Simulation summary

compound	space group	case	functional	remark	result	observed
Zr₂TaS₆	P3̄m1	at the lattice parameters of TaZr₂Se₆	r²SCAN+rVV10	-	DOS within ~0.2 eV of EF 0.317 states/eV per atom	-
Al3Ni4	I4/mmm	-	r²SCAN+rVV10	-	DOS within ~0.2 eV of EF 0.586 states/eV per atom	-
Ru2Rh	P-6m2	-	rSCAN	-	DOS within ~0.2 eV of EF 0.927 states/eV per atom	-
PtIrScMg	F4̄3m	-	HSE06 hybrid DFT	doubtful	DOS within ~0.2 eV of EF 0.218 states/eV per atom	-
Pd₂GdSi₂	I4/mmm	under uniaxial strain of -4.5% in the [001] direction	DFT (PBEsol)	-	DOS within ~0.2 eV of EF 0.472 states/eV per atom; electron spin polarization in an energy window around EF -12.50 %; largest on-site spin moment 7.010 Bohr magnetons; strain energy 13.10 meV per atom; σ (uniaxial, tension positive) -5.433 GPa	-
TiV2RuN2	Imm2	-	r2SCAN meta-GGA	-	DOS within ~0.2 eV of EF 0.594 states/eV per atom; Drude plasma energy ħω_p averaged over directions 2.518 eV; ρ × λ (directional average) 18.46 10⁻¹⁶ Ω m²	-
Pb₂Ru₃VNb	R3m	-	TPSS	-	DOS within ~0.2 eV of EF 0.101 states/eV per atom	-
A15 PtTi₃	-	[001]–[110] shear strain: +1.5%	r2SCAN meta-GGA	-	DOS within ~0.2 eV of EF 1.178 states/eV per atom; strain energy 0.492 meV per atom; shearing stress 0.741 GPa	-
RuNbSi	P6̄2m	-	HSE06 hybrid DFT	-	DOS within ~0.2 eV of EF 0.476 states/eV per atom	-
MoPtSe₃Te	Pm	-	r²SCAN+rVV10	-	DOS within ~0.2 eV of EF 0.505 states/eV per atom	-
Ag	Fm-3m	+3% biaxial strain in the (111) plane	DFT-LDA	-	DOS within ~0.2 eV of EF 0.274 states/eV per atom; avg. Fermi velocity vF 13.95 10⁵ m/s; Drude plasma energy ħω_p averaged over directions 8.941 eV; ħω_p,ab 8.876 eV; Drude plasma energy ħω_p along the c axis 9.070 eV; ρ × λ (directional average) 8.742 10⁻¹⁶ Ω m²	unstrained Ag (Fm-3m): plasma energy 9.01 eV (Drude fit by eye to infrared optical constants), plasma energy 9 eV, plasma energy 8.88 eV (Drude fit to reflectance)
AgAu2InBi2	P-4m2	-	TM	-	DOS within ~0.2 eV of EF 0.389 states/eV per atom	-